Simulation summary

| Compound | Symmetry | System | experiment | Method | Remark | Result |
|---|---|---|---|---|---|---|
| Nb3Ti2Mo2 | R-3m, No. 166 | - | - | DFT (r2SCAN) | - | elastic modulus C33 261.7 GPa; elastic modulus C44 57.66 GPa; isotropic Poisson ratio (VRH) 0.362; polycrystalline longitudinal sound velocity 5.533 km/s; aggregate shear-wave velocity VS 2.572 km/s; Debye characteristic temperature from elastic data 336.1 K |
| Mg2PdH4 | I4/mmm | - | - | hybrid DFT (HSE06) | - | elastic modulus C33 178.8 GPa; elastic modulus C44 33.55 GPa; isotropic Poisson ratio (VRH) 0.286; polycrystalline longitudinal sound velocity 5.403 km/s; aggregate shear-wave velocity VS 2.958 km/s; Debye characteristic temperature from elastic data 469.2 K |
| CaFeSi2O6 | C2/c | - | - | HSEsol | - | elastic modulus C33 268 GPa; elastic modulus C44 67.3 GPa; elastic modulus C66 35.7 GPa |
| Sc3Ni2Cd | P4/mmm | - | - | DFT (r2SCAN) | - | elastic modulus C33 113.7 GPa; elastic modulus C44 54.54 GPa; isotropic Poisson ratio (VRH) 0.306; polycrystalline longitudinal sound velocity 5.117 km/s; aggregate shear-wave velocity VS 2.704 km/s; Debye characteristic temperature from elastic data 345.9 K |
| RbHgTlCl6 | P312, No. 149 | - | - | hybrid DFT (HSE06) | - | elastic modulus C33 13.60 GPa; elastic modulus C44 5.04 GPa; isotropic Poisson ratio (VRH) 0.410; polycrystalline longitudinal sound velocity 2.181 km/s; aggregate shear-wave velocity VS 0.852 km/s; Debye characteristic temperature from elastic data 89.33 K |
| Pt4Cd3Al | I4/mmm, No. 139 | constrained to the Pt4Zn3Al lattice | - | DFT (PBEsol) | - | elastic modulus C33 421.3 GPa; elastic modulus C44 147.7 GPa; isotropic Poisson ratio (VRH) 0.364; polycrystalline longitudinal sound velocity 5.312 km/s; aggregate shear-wave velocity VS 2.453 km/s; Debye characteristic temperature from elastic data 341.2 K |
| Ti3Co2Ga3 | P-62m | - | - | hybrid DFT (HSE06) | - | elastic modulus C33 283.4 GPa; elastic modulus C44 110.0 GPa; isotropic Poisson ratio (VRH) 0.250; polycrystalline longitudinal sound velocity 6.383 km/s; aggregate shear-wave velocity VS 3.687 km/s; Debye characteristic temperature from elastic data 504.9 K |
| LaB6 | Pm-3m, No. 221 | - | C44 90.1 GPa (single crystal, 300 K, sound velocity) | revTPSS | - | elastic modulus C33 489 GPa; elastic modulus C44 93.9 GPa; elastic modulus C66 93.9 GPa |
| 3R-CuCrO2 | - | - | C33 470 GPa (experimental value quoted from Aktas et al.) | revPBE+D3 | - | elastic modulus C33 477 GPa; elastic modulus C44 28.7 GPa; elastic modulus C66 59.8 GPa |
| KPb2Cl5 | P21/c, No. 14 | - | - | r2SCAN+rVV10 | it relaxed far from the starting structure | elastic modulus C33 42.1 GPa; elastic modulus C44 13.7 GPa; elastic modulus C66 17.8 GPa |
| rock-salt YbS | Fm-3m, No. 225 | - | - | r2SCANh | - | elastic modulus C33 158 GPa; elastic modulus C44 39.8 GPa; elastic modulus C66 39.8 GPa |
| RuSn4 | P3121, No. 152 | - | - | DFT (PBEsol) | - | elastic modulus C33 163.8 GPa; elastic modulus C44 46.98 GPa; isotropic Poisson ratio (VRH) 0.309; polycrystalline longitudinal sound velocity 4.016 km/s; aggregate shear-wave velocity VS 2.112 km/s; Debye characteristic temperature from elastic data 248.6 K |
| Mn3Al2Si3O12 | Ia-3d, No. 230 | - | C44 95.2 GPa (spessartite, garnet, single crystal, 298 K, 95 mol% spessartite) | B3LYP | - | elastic modulus C33 289 GPa; elastic modulus C44 88.4 GPa; elastic modulus C66 88.4 GPa |
| Li2GeO3 | Cmc21, No. 36 | - | - | MS2 | - | elastic modulus C33 140 GPa; elastic modulus C44 54.1 GPa; elastic modulus C66 37.9 GPa |
| CsAg2YCl6 | R-3, No. 148 | - | - | hybrid DFT (HSE06) | - | elastic modulus C33 18.59 GPa; elastic modulus C44 3.57 GPa; isotropic Poisson ratio (VRH) 0.350; polycrystalline longitudinal sound velocity 2.503 km/s; aggregate shear-wave velocity VS 1.203 km/s; Debye characteristic temperature from elastic data 123.8 K |
| Sn3NO4F3 | R3, No. 146 | - | - | DFT (PBEsol) | - | elastic modulus C33 36.13 GPa; elastic modulus C44 2.36 GPa; isotropic Poisson ratio (VRH) 0.350; polycrystalline longitudinal sound velocity 2.089 km/s; aggregate shear-wave velocity VS 1.003 km/s; Debye characteristic temperature from elastic data 129.7 K |
| SbSeBr | P63mc, No. 186 | - | - | r2SCAN+D3(BJ) | - | elastic modulus C33 27.66 GPa; elastic modulus C44 9.01 GPa; isotropic Poisson ratio (VRH) 0.271 |
| Nb8V | I4/mmm, No. 139 | - | - | DFT (PBEsol) | - | elastic modulus C33 268.7 GPa; elastic modulus C44 16.57 GPa; isotropic Poisson ratio (VRH) 0.422; polycrystalline longitudinal sound velocity 5.081 km/s; aggregate shear-wave velocity VS 1.869 km/s; Debye characteristic temperature from elastic data 245.6 K |
| antifluorite Mg2Ge | Fm-3m | - | C44 46.5 GPa | DFT (r2SCAN) | - | elastic modulus C33 124 GPa; elastic modulus C44 48.5 GPa; elastic modulus C66 48.5 GPa |
| cubic perovskite TlMnCl3 | Pm-3m | - | - | LAK | - | elastic modulus C33 67.6 GPa; elastic modulus C44 17.9 GPa; elastic modulus C66 17.9 GPa |
| chalcopyrite CuInTe2 | - | - | - | BEEF-vdW | - | elastic modulus C33 53.1 GPa; elastic modulus C44 24.1 GPa; elastic modulus C66 24.6 GPa |
| huntite-type GdFe3(BO3)4 | - | - | - | revPBE | - | elastic modulus C33 178 GPa; elastic modulus C44 37.8 GPa; elastic modulus C66 58.3 GPa |
| B1 KI | - | - | C44 3.7 GPa (295 K) | r2SCAN0 | - | elastic modulus C33 29.9 GPa; elastic modulus C44 4.0 GPa; elastic modulus C66 4.0 GPa |
| Ti2Ge | I4/mcm, No. 140 | - | - | HSE12 | - | elastic modulus C33 314.8 GPa; elastic modulus C44 45.42 GPa; isotropic Poisson ratio (VRH) 0.295; polycrystalline longitudinal sound velocity 6.509 km/s; aggregate shear-wave velocity VS 3.510 km/s; Debye characteristic temperature from elastic data 464.2 K |